Simulation summary

| crystal | symmetry | theory | result | measured |
|---|---|---|---|---|
| RbBiSnS3 | P21/m | r²SCAN+rVV10 | ΔE<sub>f</sub> -0.76 eV atom⁻¹ | - |
| AgCuS (silver copper sulfide) | Cmcm | HSE | theoretical band-gap energy 1.02 eV | AgCuS (room-temperature orthorhombic (beta), Cmc21): band gap 0.9 eV (optical diffuse reflectance) |
| C<sub>6</sub>H<sub>8</sub>O<sub>4</sub> | P1 | r²SCAN+rVV10 | electron effective mass at 22° from the normal to the bc plane 1.4 m_e; electron effective mass at 19° from the b axis 3.2 m_e | - |
| Bi4AuTe7 | P-3m1 | r²SCAN+rVV10 | occupied Te 5s band centre relative to E<sub>F</sub> -10.99 eV; electron occupation of the 5p subshell per tellurium atom 4.3; occupied Te 5p band centre relative to E<sub>F</sub> -2.56 eV | - |